DFT results

formula, space group, lab value, method, incompressibility [GPa]
orthorhombic Ta3WMn4, Pmmm, -, r2SCAN, 268
monoclinic BaAcCu4, C2/m, -, r2SCAN, 52
rhombohedral ordered Hg0.75Zn0.25S0.25Te0.75, R3m, -, LDA, 51
tetragonal bismuth copper oxyselenide, P4/nmm, "bulk modulus 83 GPa (powder, synchrotron XRD in diamond anvil cell)", r²SCAN+D4, 90
NbZn2Ga, P4/mmm, -, r2SCAN, 140
trigonal Pt2AgSe3, P-3m1, -, PET-OMat-S+D3(BJ) (machine-learned potential), 75
tetragonal Ti2Ni2Sn, P4_2/mnm, -, r2SCAN, 158
trigonal V4Mo2Cr3, P-3m1, -, r2SCAN, 141